Computed values

According to r²SCAN, Na₂O₂Zn (space group Pbcn) has a net magnetic moment μ of 0.00 μB/atom.
According to r²SCAN, O₄PtRu (space group Cmmm) has a heat of formation of -0.92 eV atom⁻¹.
At the r²SCAN level, Li₆Rh₂Sr (space group P6/mmm) shows an ω_max(Γ) without LO-TO splitting of 529 1/cm, a frequency of the lowest-lying optical mode of 56 1/cm and a frequency of Sr vibrating in phase with its periodic images of 69 1/cm.
According to r²SCAN, phase III potassium nitrate has a heat of formation of -1.06 eV atom⁻¹. Experiment gives KNO3 (Pnma) a formation enthalpy of -492.5 kJ/mol (298 K).
According to r2SCAN+rVV10, LiBaCl3 (space group C2221) has a theoretical density of 3.39 g/cm3 and an E_coh per atom of 4.19 eV atom⁻¹.
According to GGA-PBEsol, AlInP₂ (space group P4̄m2) has a frequency of the lowest Γ-point optical mode (negative values denote imaginary frequencies) of 95.53 1/cm, a mean phonon thermal conductivity κph at a temperature of 300 K of 34.72 W m⁻¹ K⁻¹, an in-plane (⊥ c) lattice thermal conductivity at 300 K of 38.69 W m⁻¹ K⁻¹, a c-axis κ_lat at 300 K of 26.79 W m⁻¹ K⁻¹ and an orientation-averaged phonon thermal conductivity at 300 K for isotopically pure material of 34.81 W m⁻¹ K⁻¹.
According to GGA-PBEsol, Al₂CaSe₄ (space group I4̄) has an elastic modulus C33 of 26.17 GPa, an elastic modulus C44 of 16.75 GPa, a Poisson's ratio (Voigt–Reuss–Hill average) of 0.271, a polycrystalline longitudinal elastic wave velocity vl of 3.597 km s⁻¹, a polycrystalline shear wave velocity of 2.015 km s⁻¹ and a Debye temperature ΘD from the average sound velocity of 227.5 K.
At the constrained RPA (on r2SCAN's bands without spin) level, ClCuHO (space group P2₁/c) (bands: r2scan) shows a Hubbard parameter U of the frontier d bands in the constrained random-phase approximation of 3.7 eV, an intra-atomic exchange parameter J_cRPA for the frontier d states of 0.42 eV, a frontier d-band interaction-to-bandwidth ratio U/W (cRPA) of 2.59 and a ratio (cost of electron transfer between two ions)/(orbital broadening by hopping) of 3.20.
At the PET-MAD-S 1.6 (machine-learned potential) level, BeHgS2 (space group P3m1) shows an atomic volume of 19.6 A^3/atom.
According to r²SCAN, MgPb₅ (space group Cmcm) has a heat of formation of 0.14 eV atom⁻¹.
At the GGA-PBEsol level, Cu₃S₈Ti₃ (space group R3̄m) shows an atomic volume of 17.1 A^3/atom.
At the GGA-PBEsol level, F₆MnNaTi (space group P312) shows an atomic volume of 13.7 A^3/atom.
According to PW91, Cd₂Li₅ (space group R3̄m) has an atomic volume of 18.1 A^3/atom.
At the SevenNet-0 (machine-learned potential) level, CaC2-type barium peroxide (+2.4% (001) biaxial strain) shows a frequency of the lowest Γ-point optical mode (negative values denote imaginary frequencies) of 121.1 1/cm.
At the GGA-PBE level, Lu₂Pd₄SnZn (space group I4₁/amd) shows a net magnetic moment μ of 0.00 μB/atom.
According to GGA-PBE, hexagonal hafnium diboride has an atomic volume of 10.0 A^3/atom. Experiment gives HfB2 (P6/mmm) a volume of 9.90 Å³/atom (diffraction).